Experimental results

## CdPH5C4N2O4 (P21/c, 68 atoms per cell, 293 K, diffraction)
Lab-measured results
unit cell volume: 749.1 Å³

## DyNiSb (F-43m, 12 atoms per cell, diffraction)
Lab-measured results
unit cell volume: 251 Å³

## Pt2Y (C15, Fd-3m, Z = 8)
Lab-measured results
unit cell volume: 437.2 Å³

## H2O2 (P41212, 16 atoms per cell, single crystal, 110 K, X-ray diffraction)
Lab-measured results
unit cell volume: 126.7 Å³

## C12H7O2 (P-1, Z = 2, 296 K, diffraction)
Lab-measured results
unit cell volume: 430.1 Å³

## U (γ, bcc, Im-3m, 2 atoms per cell)
Lab-measured results
unit cell volume: 43.8 Å³

## DyC4O12N3H10 (P-1, 60 atoms per cell, 296 K, diffraction)
Lab-measured results
unit cell volume: 596.5 Å³

## NbSn2 (Fddd, 48 atoms per cell, diffraction)
Lab-measured results
unit cell volume: 1065 Å³